DFT results

Compound & Space group & System & Functional & Remark & Result & measured \\
\hline
AuCu2GeTe4 & I-42m & - & HSE06 & - & calculated E$_{gap}$ 0.00 eV & - \\
half-Heusler ErNiSb & F$\bar{4}$3m, No. 216 & - & r2SCAN & signs depend on the cell's orientation & NLO coefficient d14 -202 pm/V & - \\
Ba$_{3}$Sc$_{2}$O$_{6}$ & I4/mmm, No. 139 & - & DD-RSH-CAM with spin-orbit coupling & - & calculated E$_{gap}$ 4.70 eV & - \\
lanthanum niobate (LaNbO$_{4}$) & F$\bar{4}$3m, No. 216 & - & PBEsol & - & calculated direct gap E$_{g}$,dir 4.668 eV & LaNbO4 (monoclinic fergusonite, C2/c): band gap 4.35 eV (powder, UV-vis diffuse reflectance) \\
Al$_{2}$GaP$_{2}$As & Imm2, No. 44 & - & r2SCAN & - & unit cell dimension a 3.914 Å; b 3.915 Å; unit-cell edge length c 16.59 Å & - \\
TlCdFBr$_{2}$ & P2$_{1}$/m, No. 11 & - & r²SCAN+rVV10 & - & softest optical mode frequency at q = 0 (negative if unstable) 36.15 cm^-1 & - \\
MgZnSSe & R3m & - & HSE06 & doubtful: it includes the strain energy of another functional's geometry & E$_{f}$ -1.18 eV atom⁻¹ & - \\
RhP3 & Im-3 & holes & r²SCAN with spin–orbit coupling & The undoped crystal's own electrons and holes change the coefficient by 10 μV/K or more up to 10²⁰ per cm³ at 300 K, up to 10²⁰ at 600 K and up to 10²⁰ at 900 K, and the second set's often at heavier doping and lower temperature too. Those values, of which some even have their sign reversed, hang on the overlap, and on giving electrons and holes the same relaxation time. r2SCAN can close a real gap. HSE06 gives these bands no gap & S at carrier concentration 1e+18 cm⁻³ and T = 300 K -25 uV/K; S at carrier concentration 1e+19 cm⁻³ and T = 300 K -23 uV/K; S at carrier concentration 1e+20 cm⁻³ and T = 300 K 5 uV/K & - \\
Ca$_{8}$SbAs$_{5}$ & I$\bar{4}$, No. 82 & - & r²SCAN+rVV10 & - & E$_{f}$ -1.30 eV atom⁻¹ & - \\
Y4AgIn & P4/mmm & - & r2SCAN & - & Drude plasma frequency 3.13 eV; v$_{F}$,rms 3.92 ×10⁵ m/s; ρλ 20.8 ×10⁻¹⁶ Ω m²; minimum plasma energy ħω_p 2.25 eV; maximum plasma frequency 3.49 eV; figure of merit ρλ along the optimal transport axis 17.1 ×10⁻¹⁶ Ω m² & - \\
B2 KCl & Pm-3m & - & r²SCAN+rVV10 shifted to the HSE06 gap & - & E$_{onset}$ (direct absorption, α = 10/μm) 7.49 eV; α at 589 nm (direct transitions only) 0.00 per μm; maximum theoretical PV efficiency for a 0.5-micrometer-thick absorber (direct absorption only) 0.0 % & - \\
AcPd$_{4}$Cd & F$\bar{4}$3m, No. 216 & - & r2SCAN & - & smallest palladium–palladium separation d$_{min}$ 2.72 Å; NN Pd–Cd separation 3.21 Å; NN Ac–Pd separation 3.22 Å & - \\
MgTiN$_{2}$ & R$\bar{3}$m, No. 166 & - & GW (G0W0@r²SCAN) & - & quasiparticle renormalization factor Z at the VBM 0.75; quasiparticle residue at the bottom of the conduction band 0.75 & - \\
Y$_{2}$HfPt$_{3}$Si$_{4}$ & P$\bar{4}$m2, No. 115 & - & r2SCAN & - & 4d-projected local density of states at the Fermi level per eV per yttrium atom 0.40; 5d-projected local density of states at the Fermi level per eV per hafnium atom 0.80; 5d-projected local density of states at the Fermi level per eV per platinum atom 0.18; 3p-projected local density of states at the Fermi level per eV per silicon atom 0.19 & - \\
ZrZnAl & P$\bar{6}$m2, No. 187 & - & r2SCAN & - & avg. Bader vol. (Zr) 16.1 Å³; avg. Bader vol. (Zn) 21.5 Å³; avg. Bader vol. (Al) 14.7 Å³ & - \\
GeSiTe$_{3}$ & P$\bar{3}$1m, No. 162 & absolute temperature 300 K & r²SCAN+rVV10 & metallic, and in good metals electrons carry most of the heat; the lattice part leaves out scattering by electrons, so may be too high & phonon thermal conductivity 2.3 W/m-K; phonon thermal conductivity of the isotopically pure crystal 2.3 W/m-K; lattice thermal conductivity at a crystallite size of 100 nm 1.7 W/m-K; thermal diffusivity of the lattice 1.7 mm²/s; C$_{V}$/V 1.35 MJ/(m³ K); heat-capacity-weighted anharmonic linewidth-to-frequency ratio in percent 2.0 & - \\
Au$_{2}$PbGa$_{2}$ & P6$_{3}$/mmc, No. 194 & - & PBEsol & - & softest optical mode frequency at q = 0 (negative if unstable) 23.93 cm^-1 & - \\
copper aluminium diselenide (CuAlSe$_{2}$) & R3m, No. 160 & - & r2SCAN & - & average phonon frequency ⟨ω⟩ 177 cm^-1; Debye temperature from the mean phonon frequency 340 K; widest phononic band gap 85 cm^-1; vibrational zero-point energy 33.0 meV/atom; specific isochoric heat capacity c$_{v}$ at T = 298 K 0.371 kJ/(kg K) & - \\
calcium zirconium oxide (CaZrO$_{3}$) & P4mm, No. 99 & - & r2SCAN & - & E$_{f}$ -3.46 eV atom⁻¹ & CaZrO3 (perovskite, Pnma): formation enthalpy -1766.9 kJ/mol (298.15 K) \\
hexagonal CoNiP & P$\bar{6}$2m, No. 189 & - & r2SCAN & without LO-TO splitting & highest Γ-point phonon frequency 434 cm^-1 & - \\
Rb$_{4}$KI$_{5}$ & Immm, No. 71 & - & PET-OMat-S+D3(BJ) (machine-learned potential) & - & average volume per atom 47.9 A^3/atom & - \\
In$_{2}$GaAs$_{3}$ & I$\bar{4}$m2, No. 119 & Ga–In antisite pair, charge: 0 & r²SCAN+rVV10 & - & antisite pair formation energy (nearby sites) -0.12 eV & - \\
Zr2Ti3VO2 & Imm2 & - & WC & - & electronic DOS in a window of about ±0.2 eV centered on the Fermi energy 0.673 states/eV per atom & - \\
BaLaPd2Sb2 & P-3m1 & - & r2SCAN & - & softest optical mode frequency at q = 0 (negative if unstable) 50.25 cm^-1 & - \\
Y$_{4}$ScIn$_{3}$ & R$\bar{3}$m, No. 166 & - & r2SCAN & - & 4d-projected local density of states at the Fermi level per eV per yttrium atom 0.84; 3d-projected local density of states at the Fermi level per eV per scandium atom 1.28; 5s-projected local density of states at the Fermi level per eV per indium atom 0.016; 5p-projected local density of states at the Fermi level per eV per indium atom 0.27 & - \\
CeHg$_{3}$Se$_{2}$F$_{6}$ & C2/m, No. 12 & - & r²SCAN+rVV10 shifted to the HSE06 gap & - & calculated E$_{onset}$ − E$_{g}$ 0.29 eV; E$_{onset}$ (direct absorption, α = 10/μm) 3.51 eV; α at 589 nm (direct transitions only) 0.00 per μm; maximum theoretical PV efficiency for a 0.5-micrometer-thick absorber (direct absorption only) 7.2 % & - \\
Sr$_{3}$Pt$_{2}$Zn$_{9}$ & Immm, No. 71 & - & r2SCAN & - & density of states at the Fermi level 0.39 per eV per atom & - \\
La$_{4}$IrCu & P2$_{1}$/m, No. 11 & - & r2SCAN & - & 5d-projected local density of states at the Fermi level per eV per lanthanum atom 1.25; 4f-projected local density of states at the Fermi level per eV per lanthanum atom 0.11; 5d-projected local density of states at the Fermi level per eV per iridium atom 0.30; 3d-projected local density of states at the Fermi level per eV per copper atom 0.089 & - \\
cubic PbTiO3 & Pm-3m & (100) surface & band alignment in G0W0 (on r²SCAN's bands) & the crystal distorts in a learned potential & E$_{vac}$ − E$_{VBM}$ at the G0W0 level 6.12 eV & PbTiO3 (P4mm): surface ionisation energy 6.9 eV (valence band maximum relative to vacuum) \\
Pb3P2S8 & P213 & - & r²SCAN+rVV10 & - & G-modulus 13.0 GPa; Young modulus 33.4 GPa; lateral contraction ratio ν 0.28; density ρ 4.78 g/cm³; bulk modulus (K) 25.4 GPa; universal anisotropy index A^U 0.26 & density 4.794 g/cm³ (cubic) \\
RbMnBiCl$_{6}$ & P312, No. 149 & at the lattice parameters of CsMnBiCl$_{6}$ & TASK & - & highest spin magnetic moment among all atomic sites 4.626 μ_B & - \\
Na$_{2}$BeB$_{2}$O$_{5}$ & C2/c, No. 15 & F$_{O}$, frac. coords [0.17, 0.09, 0.87], Wyckoff symbol 8f & HSE06 & - & (+/-) defect level above the top of the valence band 4.99 eV; (+/-) defect level below the bottom of the conduction band 1.77 eV & - \\